r2SCAN run on monoclinic double perovskite NbYSr2O6(10-1) surface, outermost layer O, subsurface O and O, from the bulk band edges finished: surface ionization energy = 6.12 eV
r2SCAN run on SiO2(110) surface [Cc, monoclinic], outermost layer O, subsurface Si, from the bulk band edges finished: surface ionization energy = 8.60 eV [measured: SiO2 (amorphous): surface ionisation energy = 9.4 eV]
r2SCAN run on HgAg2SiS3Se(010) surface [Cm, monoclinic], film 11.8 angstroms in thickness finished: surface ionization energy = 6.14 eV
r2SCAN run on RhMgSr2O6(110) surface [I4/m, tetragonal], outermost layer Sr2O2, subsurface O, from the bulk band edges finished: surface ionization energy = 4.50 eV
r²SCAN+rVV10 run on BeGeSb2(101) surface [I-42d, tetragonal], outermost layer half a plane of Sb, subsurface Be, from the bulk band edges finished: surface ionization energy = 4.32 eV
r2SCAN run on Zr3HfO8(102) surface [P-1, triclinic], outermost layer 4 O, subsurface 2 O, from the bulk band edges finished: surface ionization energy = 6.22 eV
r²SCAN+rVV10 run on In3AsSe2S [Pmn21], (110) surface finished: surface ionization energy = 6.09 eV
HSE06 run on SrMo3O14P2(10-1) surface [P21/m, monoclinic], outermost layer O, subsurface MoO3, from the bulk band edges finished: surface ionization energy = 6.03 eV
r²SCAN+D3(BJ) run on ZnBeS2(110) surface [I-42d, tetragonal], film 7.2 angstroms in thickness finished: surface ionization energy = 6.61 eV
r2SCAN run on HgAg2SiSe4(001) surface [I-42m, tetragonal] finished: surface ionization energy = 5.07 eV
r2SCAN run on SnMnAgS4(001) surface [Imma, orthorhombic], outermost layer Ag, subsurface 2 S, from the bulk band edges finished: surface ionization energy = 5.44 eV
r²SCAN+rVV10 run on TlBi2F7 [Cmmm], (010) surface finished: surface ionization energy = 6.21 eV
r2SCAN run on Ta3N5(110) surface [Cmcm, orthorhombic] finished: surface ionization energy = 5.71 eV [measured: Ta3N5 (orthorhombic, Cmcm): surface ionisation energy = 6.2 eV (nanostructure, UPS)]
r²SCAN+rVV10 run on CsTmS2 [R-3m], (10-14) surface (remark: 4f levels left out) finished: surface ionization energy = 4.48 eV
r2SCAN run on Zn2Ge3O8(111) surface [C2/m, monoclinic], outermost layer O, subsurface GeO, from the bulk band edges finished: surface ionization energy = 7.44 eV
HSE06 run on Ca3SeC3(11-20) surface [P-6m2, hexagonal], film 8.1 angstroms in thickness finished: surface ionization energy = 3.48 eV